Calculated properties

[r2SCAN meta-GGA] Ru2NiRe [#25]: formation energy from the elements = 0.04 eV atom⁻¹
[r2SCAN meta-GGA] manganese gallium nitride [#221], treated as non-magnetic: formation energy from the elements = 0.04 eV atom⁻¹
[DFT (PBEsol)] InScSi2O7 [#5]: formation energy from the elements = -2.81 eV atom⁻¹
[r2SCAN meta-GGA] M'-YTaO4 [P2/c]: formation energy from the elements = -3.57 eV atom⁻¹; vs measured: formation enthalpy = -2067 kJ/mol (M' monoclinic, powder, 298 K, oxide melt solution calorimetry with literature oxide enthalpies)
[r²SCAN+rVV10] Hg2GeSe [#164]: formation energy from the elements = -0.08 eV atom⁻¹
[r²SCAN+rVV10] Li7ONS [#107]: formation energy from the elements = -1.17 eV atom⁻¹
[HSE06 hybrid DFT] NbCu3Se2S2 [#35]: formation energy from the elements = -0.71 eV atom⁻¹
[r2SCAN meta-GGA] TcTi4Si2B [#46]: formation energy from the elements = -0.82 eV atom⁻¹
[r²SCAN+U] FeB2O4 [P21/c]: formation energy from the elements = -2.33 eV atom⁻¹
[r²SCAN+rVV10] uranyl metaborate [#42]: formation energy from the elements = -2.83 eV atom⁻¹; vs measured: UB2O6 (C2/c): formation enthalpy = -2543 kJ/mol (298.15 K, reaction calorimetry)
[optB86b-vdW] B2NAs [#115]: formation energy from the elements = 0.02 eV atom⁻¹
[r2SCAN meta-GGA] VCrLiO4 [#74]: formation energy from the elements = -2.51 eV atom⁻¹
[r2SCAN meta-GGA] AlMgLi2 [#216]: formation energy from the elements = -0.12 eV atom⁻¹
[r2SCAN meta-GGA] AlIn2N3 [#164] (remark: doubtful: it includes the strain energy of another functional's geometry): formation energy from the elements = -0.28 eV atom⁻¹
[HSE06 hybrid DFT] α-sodium disulfide [#189]: formation energy from the elements = -0.92 eV atom⁻¹; vs measured: formation enthalpy = -201.3 kJ/mol, or -1.043 eV/atom (298 K)
[r²SCAN+U] Mn2VF6 [C2/m]: formation energy from the elements = -2.94 eV atom⁻¹